Crystal	Symmetry	System	experimental value	Functional	Remark	Result
lanthanum protactinium oxide La₆PaO₁₂	R-3, No. 148	-	-	DFT (r2SCAN)	-	computed band gap 0.00 eV
C₉H₉NO₃S	P-1, No. 2	-	-	r2SCAN+rVV10	-	shear elastic modulus 6.0 GPa; tensile modulus 15.7 GPa; transverse contraction ratio 0.31; theoretical density 1.62 g/cc; bulk modulus (K) 12.3 GPa; universal elastic anisotropy index 2.8
calcium palladium zinc phosphide Ca₃Pd₂Zn₂P₄	P-3m1, No. 164	-	-	DFT (r2SCAN)	-	Drude plasma energy ħΩ_p 3.78 eV; Fermi velocity v_F (rms) 5.91 ×10⁵ m/s; figure of merit ρ_0λ 27.3 ×10⁻¹⁶ Ω m²; minimum plasma frequency 0.35 eV; highest plasma frequency ω_p in any direction 4.63 eV; resistivity × MFP along the best axis 18.4 ×10⁻¹⁶ Ω m²
cobalt aluminum germanide Co₄Al₃Ge	P4/mmm, No. 123	pressure: 10 GPa	-	hybrid DFT (HSE06)	-	electronic density of states near the Fermi level (within about 0.2 eV) 0.129 states/eV per atom; DOS spin polarization near E_F 13.39 %; largest on-site spin moment 1.003 μB
ordered Sn₃.₅Si₀.₅C₃	R3m, No. 160	-	-	DFT (PBEsol)	-	atomic volume 17.8 Å³ per atom
La₄Zn₃Al intermetallic	R-3m, No. 166	-	-	DFT (r2SCAN)	-	computed band gap 0.00 eV
AlSeF	P-1, No. 2	-	-	optPBE-vdW	-	atomic volume 19.9 Å³ per atom
K₅AgBi₂ intermetallic	R-3m, No. 166	-	-	hybrid DFT (HSE06)	-	computed minimum vertical gap between the valence and conduction bands 0.98 eV; computed band gap including spin-orbit coupling 0.30 eV; computed E_g^dir (with SOC) 0.53 eV
CaMgNiGa₂ intermetallic	P4/mmm, No. 123	pressure: 6 GPa	-	DFT (PBEsol)	-	computed band gap 0.00 eV
HoPO4	I41/amd	-	Young's modulus 170 GPa (polycrystal, 98% dense), Poisson's ratio 0.299 (polycrystal, 98% dense)	rVV10	-	shear modulus of a randomly oriented polycrystal 65.1 GPa; tensile modulus (isotropic) 171 GPa; Poisson coefficient ν in the isotropic approximation 0.309; single-crystal elastic constant C11 283 GPa; single-crystal elastic constant C12 29.5 GPa; single-crystal elastic constant C13 97.8 GPa
ordered Si₀.₅Ge₀.₅	P2₁/m, No. 11	neutral Ge-on-Si antisite (GeSi) (next to 3 Ge and 1 Si), germanium-rich, 48 atoms/cell	-	hybrid DFT (HSE06)	doubtful: it includes the strain energy of another functional's geometry	formation energy E_f 0.02 eV
ThMn₆Ga₂Sn₄ intermetallic	P6/mmm, No. 191	-	-	DFT (r2SCAN)	-	shear elastic modulus 54 GPa; tensile modulus 131 GPa
yttrium titanium oxide Y₄Ti₃O₁₂	R-3, No. 148	fixed La₄Ti₃O₁₂ cell	-	hybrid DFT (HSE06)	-	avg. NN distance r_NN 2.031 Å; Y-site bond distance averaged over the first neighbor shell 2.483 Å
Fd-3m Si(100) on P21/c La2SiO5(10-1)	-	-	-	r2SCAN+rVV10	-	interface separation energy 1.09 J/m^2; shortest interatomic distance across the interface 1.72 Å; potential step due to the interface dipole 1.71 eV
LuBaHO₂	P3₁, No. 144	-	-	DFT (r2SCAN)	-	magnetic moment 0.00 μB/atom
Th₃Al₂ intermetallic	P4/mbm, No. 127	-	-	DFT (r2SCAN)	-	unscreened plasma energy of the conduction electrons 3.80 eV; smallest principal value of unscreened ħω_p 2.65 eV; first (lowest) plasmon energy 13.75 eV; −Re(ε)/Im(ε) at a wavelength of 633 nm 0.46; solar energy absorption of an opaque layer 30 %; T_vis of a 10 nm film 15 %
Mg₄Cu intermetallic	I4/m, No. 87	-	-	DFT (r2SCAN)	-	bulk elastic modulus 48 GPa
CrP₅O₁₅	Pc, No. 7	-	-	r2SCAN+U+rVV10 shifted to the HSE06 gap	-	n (E ∥ b, λ = 589 nm) 1.41; 589 nm refractive index for polarization 13° off the c-axis 1.57; refractive index at 589 nm in a direction 32° from the a axis 1.77
BaSrIn₂Sn₂ intermetallic	P6₃/mmc, No. 194	-	-	DFT (r2SCAN)	-	DOS at the Fermi level (SOC included) 0.29 per eV per atom
Pd₄Pt₄Bi intermetallic	I4/mmm, No. 139	(211) face	-	DFT (r2SCAN)	-	WF 4.82 eV
Ti₃Ag₂ intermetallic	I4/mmm, No. 139	-	-	DFT (r2SCAN)	-	ρλ along the worst axis 30.7 ×10⁻¹⁶ Ω m²; transport spin polarization P_t -14 %
dicobalt carbide	Pnnm, No. 58	(010) face, Co termination above C	-	DFT (r2SCAN)	-	sphere-integrated magnetisation of the outermost cobalt atoms 1.39 μB
IrCo₂Pt intermetallic	R-3m, No. 166	(11-20) face, 5.3-Å-thick slab	-	DFT (r2SCAN)	-	electronic density of states near the Fermi level (within about 0.2 eV) 0.800 states/eV per atom; DOS spin polarization near E_F -67.64 %; largest on-site spin moment 2.207 μB
hexagonal NbN(10-11) on Y₂MoO₆(110)	-	-	-	r2SCAN+rVV10	this method failed a lab check: work of separation	interface separation energy 2.76 J/m^2